Within r2SCAN-L, GeS2 (P63/mmc, No. 194) (remark: doubtful: it includes the strain energy of another functional's geometry) is found to have a formation energy of 0.10 eV atom⁻¹. As measured, GeS2 (P21/c) has a formation enthalpy of -125 kJ/mol (at 298 K, by fluorine bomb calorimetry).

Mg6Pt2Au (Immm, No. 71) was studied in DFT (r2SCAN), where its average volume per atom equals 20.7 Å^3/atom.

Within DFT (r2SCAN), La5Au2Sb (I4/mcm, No. 140) is found to have a 5s orbital population per Sb atom (occupied states) of 1.5, a centroid of the occupied Sb 5s PDOS (EF = 0) of -9.45 eV, a 5p orbital population per Sb atom (occupied states) of 3.7 and a centroid of the occupied Sb 5p PDOS (EF = 0) of -2.77 eV.

FePd6Au5 (Cmmm, No. 65) was studied in EAM (force field), where its shear modulus (VRH average) equals 41.51 GPa, its modulus of elasticity (Hill average) equals 115.6 GPa, its Voigt-Reuss-Hill Poisson ratio ν_VRH equals 0.393, its polycrystalline longitudinal sound velocity equals 3.947 km s⁻¹, its transverse acoustic velocity vT in polycrystalline form equals 1.657 km s⁻¹ and its Debye temperature from elastic constants equals 224.4 K.

Sn at the Bi position (SnBi) in monoclinic Ba2BiTaO6 was studied in hybrid DFT (HSE06) (remark: The perfect crystal gains by a distortion that a defect or a carrier set off in another calculation, so it is probably unstable at 0 K, and these numbers are for the undistorted form), where its trap level Et − Ev (1+/1−) equals 2.48 eV and its trap depth Ec − Et (1+/1−) equals 1.05 eV.

YTiIr2 (P4/mmm) was studied in DFT (PBEsol), where its frequency of the lowest Γ-point optical mode (negative values denote imaginary frequencies) equals 87.56 1/cm, its ab-plane electron-phonon resistivity at 300 K equals 34.20 uOhm cm, its phonon-limited resistivity along the c axis at 300 K equals 29.36 uOhm cm, its dimensionless electron–phonon coupling λel-ph equals 0.737 and its electronic mean free path at T = 300 K equals 5.023 nm.

InPO4 (Pnma) was studied in DFT (r2SCAN), where its frequency of the highest phonon mode equals 1193 1/cm, its ωLO,max at Γ equals 1193 1/cm, its ⟨ωph⟩ equals 479 1/cm, its Debye temperature from the mean lattice vibrational frequency equals 919 K, its width of the largest phonon bandgap equals 228 1/cm and its energy of zero-point lattice vibrations equals 89.1 meV per atom.

Ba3Ga5 (P63/mmc, No. 194) was studied in DFT (r2SCAN), where its average net Bader charge per Ba atom equals 1.08 e and its average net Bader charge per Ga atom equals -0.65 e.

Within DFT (r2SCAN), CuMg3O4 (Pm-3m, No. 221) is found to have a reflectance dip wavelength of 470 nm and a reflectance at the dip of 1 %.

HfTiMnCo (P4mm, No. 99) was studied in DFT (r2SCAN), where its average Bader volume of Hf equals 13.7 Å3, its average Bader volume of Ti equals 10.1 Å3, its average Bader volume of Mn equals 16.4 Å3 and its average Bader volume of Co equals 17.1 Å3.

Sm6Co2In (Immm, No. 71) was studied in DFT (r2SCAN), where its dNN(Co–Co) equals 2.22 angstrom, its shortest Sm–Co bond length equals 2.75 angstrom and its shortest Sm–In bond length equals 3.14 angstrom.

Within r2SCAN+rVV10, Fm-3m PrH2(110) on Pnma Sr2Sn(100) is found to have a shortest nearest-neighbour distance across the interface of 2.40 angstrom and an interface dipole potential step ΔV of -0.22 eV.

amorphous Si80Ca20 oxynitride with 52% N was studied in r2SCAN+rVV10 (remark: a learned potential made the glass), where its density equals 2.84 g/cm^3.

Within DFT (r2SCAN), Sc2SnP (Cmcm, No. 63) is found to have a Re(ε) at 633 nm of 11 and an Im(ε) at 633 nm of 15.

Within DFT (r2SCAN), SrScGa4 (P6/mmm, No. 191) is found to have a L* value of 73, an a* value of 0.00, a CIELAB yellow-blue coordinate b* of 4 and a metric chroma C*ab of 4.

Within DFT (r2SCAN), YNiGe3 (Cmmm, No. 65) is found to have a percent a-axis strain at 1% volumetric strain of 0.36, a percentage b-axis strain at 1% volumetric strain of 0.23 and a relative change in cell parameter c (%) for a relative volume change of 1% of 0.42.

Rb2Sc2UTe6 (C2/m) was studied in r2SCAN+rVV10, where its valence-band separation Ev1 − Ev2 within the VBM spin channel equals 0.21 eV.

Within DFT (r2SCAN), LaIrSi (P213, No. 198) (at 2 gigapascals) is found to have a mean density of states in a window of roughly ±0.4 eV centred on EF of 0.351 states/eV per atom.

Co in an interstitial position (Co_i) in Bi3O2Se3 (I4/mmm, No. 139) was studied in the study of a defect (r2SCAN+rVV10, against HSE06's band edges), where its defect formation energy at mid-gap under the most favorable growth conditions equals 1.35 eV and its interstitial formation energy at mid-gap (elemental reference) equals 0.26 eV.

Rb2In3 (I4/mmm, No. 139) was studied in DFT (r2SCAN), where its average on-site IFC (Rb) equals 18 N/m and its average on-site IFC (In) equals 68 N/m.

Within DFT (r2SCAN), BeAlB (F-43m, No. 216) is found to have an optical absorption per unit volume of a small spherical particle in water between 400 and 700 nm of 0.82 μm²/μm³ and an optical absorption per unit volume of a small spherical particle in water between 700 and 1350 nm of 0.02 μm²/μm³.

Within r2SCAN+rVV10, R-3m PdCoO2(01-12) on P21/m HfSe3(001) is found to have a shortest nearest-neighbour distance across the interface of 2.62 angstrom and an interface dipole potential step ΔV of -0.23 eV.

Au5InF8 (I-4m2) was studied in DFT (PBEsol), where its frequency of the lowest Γ-point optical mode (negative values denote imaginary frequencies) equals -55.18 1/cm.

Within r2SCAN+U, Fe14O15 (P-1, No. 2) (300 K) is found to have a phonon frequency below which 50% of the heat is carried for a grain size of 100 nm of 80 1/cm and a phonon frequency below which 90% of the heat is carried for a grain size of 100 nm of 202 1/cm.